Simulation summary

When BP (F-43m) is measured, the linear thermal expansion coefficient is 2.94 10⁻⁶/K (300 K, handbook value) and the heat capacity is 31.34 J/(mol K) (300 K, handbook value). When BP (zinc blende, F-43m) is measured, the linear thermal expansion coefficient is 3.2 10⁻⁶/K (300 K, single-crystal XRD plus neutron powder diffraction). When BP (zincblende, F-43m) is measured, the linear thermal expansion coefficient is 3.65 10⁻⁶/K. Within PBEsol, wurtzite BP is found to have a minimum optical phonon frequency ω_min at the Γ point (imaginary modes negative) of 209.6 cm^-1, a mean linear expansion coefficient α at 300 K of 2.792 ppm/°C, a CTE perpendicular to c at 300 K of 2.711 ppm/°C, a linear expansion coefficient α∥c at 300 K of 2.955 ppm/°C, an overall Grueneisen parameter (T = 300 K) of 0.673 and a heat capacity at constant pressure (300 K) of 29.42 J/(mol K).

Within PBEsol, Pb2Si in Fm-3m, cubic is found to have a minimum optical phonon frequency ω_min at the Γ point (imaginary modes negative) of 76.11 cm^-1, a mean linear expansion coefficient α at 300 K of 13.86 ppm/°C, an overall Grueneisen parameter (T = 300 K) of 1.358, a heat capacity at constant pressure (300 K) of 75.42 J/(mol K) and an entropy at 298.15 K of 156.18 J/(mol K).

MgZr in Pm-3m, cubic was studied in a learned potential, harmonic, at constant volume, on a structure that the potential relaxed and DFT didn't, where its MLIP harmonic CV(298 K) equals 46.2 J/(mol K).

rocksalt SrTe was studied in PBEsol, where its mean linear expansion coefficient α at 300 K equals 15.31 ppm/°C, its overall Grueneisen parameter (T = 300 K) equals 1.458, its heat capacity at constant pressure (300 K) equals 49.92 J/(mol K) and its entropy at 298.15 K equals 91.70 J/(mol K).

Within PBEsol, PdSb2 in Pa-3 is found to have a minimum optical phonon frequency ω_min at the Γ point (imaginary modes negative) of 61.18 cm^-1, a mean linear expansion coefficient α at 300 K of 9.902 ppm/°C, an overall Grueneisen parameter (T = 300 K) of 1.714, a heat capacity at constant pressure (300 K) of 73.77 J/(mol K) and an entropy at 298.15 K of 115.68 J/(mol K).

LiCaP in F-43m, cubic was studied in a learned potential, harmonic, on a structure that the potential relaxed and DFT didn't, where its edge ratio ν_high/ν_low of the lowest-lying vibrational band gap predicted by an ML potential (1 for a gapless spectrum) equals 1.08, its zero-point vibrational energy (ZPVE) from a machine-learning interatomic potential equals 43.1 meV per atom and its S_vib (298 K, MLIP) equals 77.7 J/(mol K).

Within r²SCAN+U, harmonic, at constant volume, LuTiO3 perovskite is found to have a phonon heat capacity at 298 K in the harmonic approximation (r2SCAN+U) of 98.0 J/(mol K).

Experiment gives LiFeO2 (phase not stated) a standard entropy of 75.3 J/(mol K) (298 K). Within PBEsol, harmonic, γ-LiFeO2 is found to have a top-to-bottom frequency ratio of the lowest-lying gap in the PBEsol phonon spectrum (1 when there is no gap) of 1, an E_ZPE from PBEsol phonons of 61.1 meV per atom and a PBEsol vibrational entropy S_vib at 298 K of 77.2 J/(mol K).

Within r²SCAN, harmonic, at constant volume, AgTaS3 in Cmcm is found to have a harmonic heat capacity CV at 298 K (r2SCAN) of 112.0 J/(mol K).

Within PET-OMAD-S (machine-learned potential), ordered CdSe0.5Te0.5 in P-4m2, tetragonal is found to have a minimum optical phonon frequency ω_min at the Γ point (imaginary modes negative) of 34.76 cm^-1, a mean linear expansion coefficient α at 300 K of 4.305 ppm/°C, an overall Grueneisen parameter (T = 300 K) of 0.450, a heat capacity at constant pressure (300 K) of 48.54 J/(mol K) and an entropy at 298.15 K of 91.68 J/(mol K).

In experiments on MgB2 (P6/mmm), the standard entropy is 8.6 cal/(mol K) (298 K). AlB2-type MgB2 in P6/mmm was studied in PBEsol, where its entropy at 298.15 K equals 34.68 J/(mol K).

Within a learned potential, harmonic, on a structure that the potential relaxed and DFT didn't, ScCuAs2 in P4/nmm, tetragonal is found to have an edge ratio ν_high/ν_low of the lowest-lying vibrational band gap predicted by an ML potential (1 for a gapless spectrum) of 1, a zero-point vibrational energy (ZPVE) from a machine-learning interatomic potential of 30.8 meV per atom and a S_vib (298 K, MLIP) of 130.8 J/(mol K).

Within PET-OMAD-S (machine-learned potential), ordered Hf0.5Ti0.5C in P4/mmm, tetragonal is found to have a mean linear expansion coefficient α at 300 K of 6.796 ppm/°C, an overall Grueneisen parameter (T = 300 K) of 1.833, a heat capacity at constant pressure (300 K) of 37.60 J/(mol K) and an entropy at 298.15 K of 34.78 J/(mol K).

Within PBEsol, ordered Mo3Si0.5Ge0.5 in Pm-3, cubic is found to have a mean linear expansion coefficient α at 300 K of 6.041 ppm/°C, an overall Grueneisen parameter (T = 300 K) of 1.821, a heat capacity at constant pressure (300 K) of 93.08 J/(mol K) and an entropy at 298.15 K of 107.36 J/(mol K).

NaHg2Cd in Cmcm, orthorhombic was studied in PET-MAD, quasi-harmonic to first order, at constant pressure (on a structure that the potential relaxed and DFT didn't), where its constant-pressure heat capacity at 300 K from a machine-learning potential equals 107.2 J/(mol K).

Within PBEsol, harmonic, Li2HfI6 in R3, rhombohedral is found to have a top-to-bottom frequency ratio of the lowest-lying gap in the PBEsol phonon spectrum (1 when there is no gap) of 1.3, an E_ZPE from PBEsol phonons of 19.8 meV per atom, a PBEsol vibrational entropy S_vib at 298 K of 424.8 J/(mol K) and a harmonic Cv(298 K) from PBEsol of 217.8 J/(mol K).

NaPd2In in I4/mmm, tetragonal (temperature: 300) was studied in self-consistent phonons (a learned potential corrected by PBEsol, on DFT's structure as the potential relaxed it when warm), where its vibrational entropy at 300 K (SCPH, PBEsol-corrected ML potential) equals 150.4 J/(mol K) and its onset temperature of dynamic stability by SCPH using a PBEsol-corrected machine-learning potential equals 0.0 K.

Within r²SCAN, harmonic, at constant volume, C15 YAl2 is found to have a harmonic heat capacity CV at 298 K (r2SCAN) of 68.4 J/(mol K).

AgScS2 in R-3m, rhombohedral was studied in r²SCAN, harmonic, where its upper-to-lower edge frequency ratio of the lowest phonon band gap (r2SCAN, 1 if no gap) equals 1, its r2SCAN-calculated energy of zero-point motion equals 31.2 meV per atom and its vibrational entropy S_vib at 298 K (r2SCAN) equals 149.2 J/(mol K).

RbNaB2F8 in R-3m, rhombohedral (element: Na) was studied in a learned potential, harmonic, at constant volume, on a structure that the potential relaxed and DFT didn't, where its MLIP harmonic CV(298 K) equals 214 J/(mol K).

In the lab, BeO (P63mc) shows a standard entropy of 3.37 cal/(mol K) (hexagonal). wurtzite BeO was studied in r²SCAN, harmonic, where its upper-to-lower edge frequency ratio of the lowest phonon band gap (r2SCAN, 1 if no gap) equals 1.07, its r2SCAN-calculated energy of zero-point motion equals 117.2 meV per atom and its vibrational entropy S_vib at 298 K (r2SCAN) equals 13.4 J/(mol K).

In experiments on Ga2Se3 (cubic, F-43m), the standard entropy is 179.9 J/(mol K) (298 K). In experiments on Ga2Se3 (monoclinic, Cc), the linear thermal expansion coefficient is 8.9 10⁻⁶/K. In experiments on Ga2Se3 (phase not stated), the heat capacity is 27.786 cal/(mol K) (298 K). Ga2Se3 in R-3c was studied in PET-OMAD-S (machine-learned potential), where its minimum optical phonon frequency ω_min at the Γ point (imaginary modes negative) equals 43.68 cm^-1, its mean linear expansion coefficient α at 300 K equals 13.54 ppm/°C, its overall Grueneisen parameter (T = 300 K) equals 1.563, its heat capacity at constant pressure (300 K) equals 122.10 J/(mol K) and its entropy at 298.15 K equals 194.55 J/(mol K).

Experiment gives K2S (Fm-3m) a heat capacity of 74.68 J/(mol K) (298.15 K). Within PET-OMAD-S (machine-learned potential), K2S in Fm-3m is found to have a minimum optical phonon frequency ω_min at the Γ point (imaginary modes negative) of 125.0 cm^-1, a mean linear expansion coefficient α at 300 K of 32.18 ppm/°C, an overall Grueneisen parameter (T = 300 K) of 1.568, a heat capacity at constant pressure (300 K) of 75.72 J/(mol K) and an entropy at 298.15 K of 119.16 J/(mol K).

Within PBEsol, zincblende Sn0.5Ge0.5 is found to have a heat capacity at constant pressure (300 K) of 23.82 J/(mol K) and an entropy at 298.15 K of 38.56 J/(mol K).

In the lab, RbF (Fm-3m) shows a linear thermal expansion coefficient of 27 10⁻⁶/K (rock-salt), a Grüneisen parameter of 1.41 (298.15 K, thermodynamic), a heat capacity of 12.062 cal/(mol K) (298 K) and a standard entropy of 75.3 J/(mol K) (rock-salt, 298 K). Within PBE, rocksalt RbF in Fm-3m, cubic is found to have a mean linear expansion coefficient α at 300 K of 37.41 ppm/°C, an overall Grueneisen parameter (T = 300 K) of 1.668, a heat capacity at constant pressure (300 K) of 51.00 J/(mol K) and an entropy at 298.15 K of 83.28 J/(mol K).

Within r²SCAN, harmonic, Tl3NbSe4 in I-43m, cubic (element: Tl) is found to have an upper-to-lower edge frequency ratio of the lowest phonon band gap (r2SCAN, 1 if no gap) of 2.26, a r2SCAN-calculated energy of zero-point motion of 18.5 meV per atom, a vibrational entropy S_vib at 298 K (r2SCAN) of 429.6 J/(mol K), a r2SCAN Tl-projected mean phonon frequency ⟨ω⟩ of 35 cm^-1 and a thallium mean force constant ⟨F⟩ calculated with r2SCAN of 20 N/m.

L12 ZnPt3 in Pm-3m was studied in PBEsol, where its minimum optical phonon frequency ω_min at the Γ point (imaginary modes negative) equals 112.0 cm^-1, its mean linear expansion coefficient α at 300 K equals 9.732 ppm/°C, its overall Grueneisen parameter (T = 300 K) equals 2.570, its heat capacity at constant pressure (300 K) equals 100.80 J/(mol K) and its entropy at 298.15 K equals 158.16 J/(mol K).

TaTiC2 in R-3m, rhombohedral was studied in PET-OMAD-S (machine-learned potential), where its minimum optical phonon frequency ω_min at the Γ point (imaginary modes negative) equals 184.2 cm^-1, its mean linear expansion coefficient α at 300 K equals 7.256 ppm/°C, its CTE perpendicular to c at 300 K equals 7.366 ppm/°C, its linear expansion coefficient α∥c at 300 K equals 7.037 ppm/°C, its overall Grueneisen parameter (T = 300 K) equals 2.002 and its heat capacity at constant pressure (300 K) equals 72.20 J/(mol K).

Experimentally, GaP (F-43m) has a linear thermal expansion coefficient of 5.3 10⁻⁶/K (cubic), a Grüneisen parameter of 0.76 (high-temperature value, thermal expansion), a heat capacity of 44.4 J/(mol K) (298 K) and a standard entropy of 52.3 J/(mol K) (cubic, 298 K). zinc-blende GaP in F-43m was studied in PBEsol, where its mean linear expansion coefficient α at 300 K equals 4.886 ppm/°C, its overall Grueneisen parameter (T = 300 K) equals 0.690, its heat capacity at constant pressure (300 K) equals 43.74 J/(mol K) and its entropy at 298.15 K equals 52.58 J/(mol K).

Within PBEsol, ordered Cd0.25Hg0.75Te in P-43m, cubic is found to have a mean linear expansion coefficient α at 300 K of 5.576 ppm/°C, an overall Grueneisen parameter (T = 300 K) of 0.594, a heat capacity at constant pressure (300 K) of 49.08 J/(mol K) and an entropy at 298.15 K of 103.42 J/(mol K).

Ni2ZrSi2 in I4/mmm was studied in PET-OMAD-S (machine-learned potential), where its minimum optical phonon frequency ω_min at the Γ point (imaginary modes negative) equals 165.7 cm^-1, its mean linear expansion coefficient α at 300 K equals 7.929 ppm/°C, its overall Grueneisen parameter (T = 300 K) equals 1.458, its heat capacity at constant pressure (300 K) equals 110.15 J/(mol K) and its entropy at 298.15 K equals 127.10 J/(mol K).

Within r²SCAN, harmonic, ZrPt5GaAl in I4mm, tetragonal is found to have an upper-to-lower edge frequency ratio of the lowest phonon band gap (r2SCAN, 1 if no gap) of 1.31, a r2SCAN-calculated energy of zero-point motion of 27.0 meV per atom and a vibrational entropy S_vib at 298 K (r2SCAN) of 296.0 J/(mol K).